We ran r2SCAN on AuNi2Y2 in P4/mbm and found that its elastic stiffness C11 is 136 GPa, its elastic stiffness C12 is 79.2 GPa, its elastic stiffness C13 is 78.2 GPa, its elastic stiffness C33 is 139 GPa, its elastic stiffness C44 is 40.8 GPa and its elastic stiffness C66 is 36.4 GPa.
When Li2VO9S2 in I4cm is calculated with r2SCAN+U and HSE06 (remark: signs depend on the cell's orientation), the e15 component of the piezoelectric stress tensor is 0.24 C/m², the e31 component of the piezoelectric stress tensor is -0.06 C/m² and the e33 component of the piezoelectric stress tensor is 0.07 C/m².
When BeCdS2 in Pmc21 is calculated with r2SCAN (remark: signs depend on the cell's orientation), the NLO coefficient d33 is 12.2 pm/V, the NLO coefficient d32 is -6.77 pm/V and the NLO coefficient d31 is -1.39 pm/V.
We ran r2SCAN+rVV10 on AuSr12Tl11Br24Cl12 in Imm2 and found that its magnetization M is 0.00 μB/atom.
When O vacancy in La2MgTiO6 in P21/c (site 4e at 0.33 0.22 0.04) is calculated with r2SCAN with HSE06 band edges (remark: further charges may be stable), the 300 K emission peak width (FWHM) for capture of a VBM hole by the +1 charge state is 0.60 eV.
We ran r2SCAN on CaPdP2O8 in P-3 and found that its elastic stiffness C11 is 132 GPa, its elastic stiffness C12 is 40.4 GPa, its elastic stiffness C13 is 50.7 GPa, its elastic stiffness C33 is 105 GPa, its elastic stiffness C44 is 45.0 GPa and its elastic stiffness C14 is 9.0 GPa.
When carbon substituting for arsenic (C_As) in luzonite-type In0.75Ga0.25As in P-43m is calculated with HSE06, the (0/-1) CTL above the VBM is 0.03 eV and the (0/-1) CTL below the CBM is 0.55 eV.
When C6H10N4O8S2Zn in P-1 is calculated with r2SCAN+rVV10, the V_zz(Zn) is 3.88 ×10²¹ V/m², the quadrupole asymmetry parameter for zinc is 0.86, the magnitude of e²qQ/h at the Zn site is 11.5 MHz, the position of the highest-frequency peak in the zinc NQR spectrum is 3.10 MHz, the V_zz(S) is 0.89 ×10²¹ V/m² and the quadrupole asymmetry parameter for sulfur is 0.57.
We ran HSE06 on NiRh5 in P4/mmm (-2% uniaxial strain along [001]) (remark: without LO-TO splitting) and found that its highest optical phonon frequency at Γ is 286 1/cm.
We ran r2SCAN on Ga12Zn12MgLi4 in I-43m and found that its theoretical density is 6.13 g/cm3, its signed distance to the hull of all other phases (positive above) is 70 meV atom⁻¹, its E_coh is 2.15 eV per atom and its DOS(E_F) is 0.24 per eV per atom.
We ran G0W0@r2SCAN on BiSbTeSe2 in R3m (on the r2SCAN+rVV10 structure) and found that its theoretical VBM–CBM gap is 0.73 eV. Experimentally, BiSbTeSe2 (alloy, R-3m) has a band gap of 0.16 eV (300 K, onset of infrared transmittance).
When Ba2In2O5 (barium indate) in P4/mmm is calculated with HSE06, the theoretical VBM–CBM gap is 1.45 eV. Measurements on Ba2In2O5 (Ima2) find an optical gap of 2.94 eV (at an unstated temperature, by diffuse reflectance spectroscopy, on a polycrystal).
We ran HSE06 on Al6CuAgCo2 in P3m1 (at 12 GPa) and found that its electronic density of states near the Fermi level (within about 0.2 eV) is 0.237 states/eV per atom.
We ran r2SCAN+rVV10 on RbTcO2F4 in P-421m and found that its theoretical VBM–CBM gap is 2.93 eV.
When a (0001) slab of Zn9Ir15Co8 in P3m1 (slab: large) is calculated with RPBE, the E_ads(N) from RPBE is -0.50 eV, the E_ads(O) from RPBE is 0.55 eV and the nitrogen adsorption energy minus oxygen adsorption energy calculated with the RPBE functional is -1.05 eV.
When SnPd2CaSb in P4/nmm is calculated with r2SCAN, the spectral extent of optical hyperbolicity is 0.00 eV and the avg. Im ε_inter for λ from 800 to 2500 nm is 26.